formula  symmetry  case  functional  result  expt.
MnNiPd14  P4/mmm, tetragonal  -  r²SCAN  distance to the convex hull 12 meV atom⁻¹; cohesive energy of the solid 4.17 eV/atom; electronic density of states at the Fermi level N(EF) 1.05 per eV per atom; bare linear specific-heat coefficient γb 39.8 mJ/(mol K²); theoretical density 11.33 g/cm^3  -
CuGaAlO4  P4122, tetragonal  -  r²SCAN  S_vib(50 K) 3.5 J/(mol K); S_vib(100 K) 20.3 J/(mol K); S_vib(200 K) 66.5 J/(mol K); S_vib(298 K) 110.6 J/(mol K); S_vib(600 K) 212.1 J/(mol K); S_vib(1000 K) 296.1 J/(mol K)  -
Sr2Ti7O16  R-3, rhombohedral  -  r²SCAN  S_vib(50 K) 18 J/(mol K); S_vib(100 K) 82 J/(mol K); S_vib(200 K) 260 J/(mol K); S_vib(298 K) 425 J/(mol K); S_vib(600 K) 795 J/(mol K); S_vib(1000 K) 1098 J/(mol K)  -
VCr2Co5  I4/mmm, tetragonal  -  r²SCAN  distance to the convex hull 124 meV atom⁻¹; cohesive energy of the solid 4.32 eV/atom; electronic density of states at the Fermi level N(EF) 0.58 per eV per atom; bare linear specific-heat coefficient γb 10.88 mJ/(mol K²); theoretical density 8.08 g/cm^3  -
Cu3TiTe3Se  R3m  -  r2SCAN+rVV10  distance to the convex hull 27 meV atom⁻¹; cohesive energy of the solid 3.87 eV/atom; electronic density of states at the Fermi level N(EF) 0.94 per eV per atom; bare linear specific-heat coefficient γb 17.76 mJ/(mol K²); theoretical density 5.99 g/cm^3; formation energy E_f calculated with spin–orbit coupling (SOC) -0.429 eV/atom  -
Mg4Cu5Zn  P4/mmm, tetragonal  -  r²SCAN  distance to the convex hull 77 meV atom⁻¹; cohesive energy of the solid 2.85 eV/atom; electronic density of states at the Fermi level N(EF) 0.27 per eV per atom; bare linear specific-heat coefficient γb 6.4 mJ/(mol K²); theoretical density 5.46 g/cm^3  -
LaPd2As2  I4/mmm  -  r²SCAN  distance to the convex hull 24 meV atom⁻¹; cohesive energy of the solid 4.56 eV/atom; electronic density of states at the Fermi level N(EF) 0.30 per eV per atom; bare linear specific-heat coefficient γb 3.55 mJ/(mol K²); theoretical density 8.51 g/cm^3  Sommerfeld coefficient = 5.55 mJ/(mol K²) (ThCr2Si2 type, collapsed tetragonal, specific heat)
CuNiMnTe3  P21/m, monoclinic  -  r2SCAN+rVV10  distance to the convex hull 39 meV atom⁻¹; cohesive energy of the solid 3.61 eV/atom; electronic density of states at the Fermi level N(EF) 0.43 per eV per atom; bare linear specific-heat coefficient γb 6.06 mJ/(mol K²); theoretical density 6.79 g/cm^3; formation energy E_f calculated with spin–orbit coupling (SOC) -0.269 eV/atom  -
WVS3Te  P3m1, trigonal  -  PBEsol+DMFT  Sommerfeld coefficient 13.638 mJ/(mol K²)  -
Li3Si9B36C  R3m  -  r²SCAN  distance to the convex hull 24 meV atom⁻¹; cohesive energy of the solid 5.78 eV/atom; electronic density of states at the Fermi level N(EF) 0.27 per eV per atom; bare linear specific-heat coefficient γb 31.4 mJ/(mol K²); theoretical density 2.33 g/cm^3  -
IrCoNi2Si2  P4mm, tetragonal  -  PBEsol+DMFT  Sommerfeld coefficient 24.684 mJ/(mol K²)  -
Sr2Pd3SnAs4  P-4m2  -  r²SCAN  distance to the convex hull 107 meV atom⁻¹; cohesive energy of the solid 3.77 eV/atom; electronic density of states at the Fermi level N(EF) 0.35 per eV per atom; bare linear specific-heat coefficient γb 8.3 mJ/(mol K²); theoretical density 7.04 g/cm^3; formation energy E_f calculated with spin–orbit coupling (SOC) -0.701 eV/atom  -
AgZnCr4S8  F-43m, cubic  -  r²SCAN  Cv (T = 50 K) 59 J/(mol K); Cv (T = 100 K) 161 J/(mol K); Cv (T = 200 K) 274 J/(mol K); Cv (T = 298 K) 311 J/(mol K); Cv (T = 600 K) 339 J/(mol K); Cv (T = 1000 K) 346 J/(mol K)  -
Mg6GaO8  Fm-3m, cubic  -  r²SCAN  distance to the convex hull 106 meV atom⁻¹; cohesive energy of the solid 5.02 eV/atom; electronic density of states at the Fermi level N(EF) 0.27 per eV per atom; bare linear specific-heat coefficient γb 9.4 mJ/(mol K²); theoretical density 3.85 g/cm^3  -
K3Ag2NiCl8  P-3m1  -  r2SCAN+U+rVV10  distance to the convex hull 110 meV atom⁻¹; electronic density of states at the Fermi level N(EF) 0.15 per eV per atom; bare linear specific-heat coefficient γb 5.0 mJ/(mol K²); theoretical density 3.06 g/cm^3  -
Mg2Au3Ga  P-3m1, trigonal  -  r²SCAN  distance to the convex hull 47 meV atom⁻¹; cohesive energy of the solid 3.20 eV/atom; electronic density of states at the Fermi level N(EF) 0.25 per eV per atom; bare linear specific-heat coefficient γb 3.60 mJ/(mol K²); theoretical density 11.43 g/cm^3; formation energy E_f calculated with spin–orbit coupling (SOC) -0.452 eV/atom  -
LaAu3Sn  Cmcm, orthorhombic  -  r²SCAN  distance to the convex hull 71 meV atom⁻¹; cohesive energy of the solid 4.09 eV/atom; electronic density of states at the Fermi level N(EF) 0.44 per eV per atom; bare linear specific-heat coefficient γb 5.15 mJ/(mol K²); theoretical density 12.02 g/cm^3; formation energy E_f calculated with spin–orbit coupling (SOC) -0.611 eV/atom  -
Hf2TaC2  C2/c, monoclinic  -  r2SCAN, harmonic, at constant volume  lattice specific heat at 298 K in the harmonic approximation (r2SCAN) 98.0 J/(mol K)  -
CaLa2YAs4  P2/m, monoclinic  -  r2SCAN+rVV10  distance to the convex hull 87 meV atom⁻¹; cohesive energy of the solid 5.02 eV/atom; electronic density of states at the Fermi level N(EF) 0.61 per eV per atom; bare linear specific-heat coefficient γb 11.44 mJ/(mol K²); theoretical density 5.34 g/cm^3  -
NiIrSb  P4/nmm, tetragonal  -  r²SCAN  distance to the convex hull 258 meV atom⁻¹; cohesive energy of the solid 4.74 eV/atom; electronic density of states at the Fermi level N(EF) 0.12 per eV per atom; bare linear specific-heat coefficient γb 0.87 mJ/(mol K²); theoretical density 13.35 g/cm^3; formation energy E_f calculated with spin–orbit coupling (SOC) 0.060 eV/atom  -
Zr3Co2AuAl3  P-62m  -  r²SCAN  distance to the convex hull 25 meV atom⁻¹; cohesive energy of the solid 5.09 eV/atom; electronic density of states at the Fermi level N(EF) 0.21 per eV per atom; bare linear specific-heat coefficient γb 4.41 mJ/(mol K²); theoretical density 7.33 g/cm^3; formation energy E_f calculated with spin–orbit coupling (SOC) -0.575 eV/atom  -
La3Pd2Ga3  P-62m, hexagonal  -  r²SCAN  distance to the convex hull 130 meV atom⁻¹; cohesive energy of the solid 4.29 eV/atom; electronic density of states at the Fermi level N(EF) 0.74 per eV per atom; bare linear specific-heat coefficient γb 14.00 mJ/(mol K²); theoretical density 7.28 g/cm^3  -
YC2  C2/m  -  r²SCAN  distance to the convex hull 33 meV atom⁻¹; cohesive energy of the solid 6.83 eV/atom; electronic density of states at the Fermi level N(EF) 0.09 per eV per atom; bare linear specific-heat coefficient γb 0.63 mJ/(mol K²); theoretical density 4.73 g/cm^3  YC2 (I4/mmm): Sommerfeld coefficient = 2.79 mJ/(mol K²) (by heat capacity), density = 4.58 g/cm³ (X-ray density); YC2 (tetragonal, I4/mmm): cohesive energy = 6.81 eV per atom (atomization energy from thermochemical data at 298 K)
PdCuSn  I4/mmm, tetragonal  (001) surface, 13.5 Å slab  PBEsol+DMFT  Sommerfeld coefficient 3.633 mJ/(mol K²)  -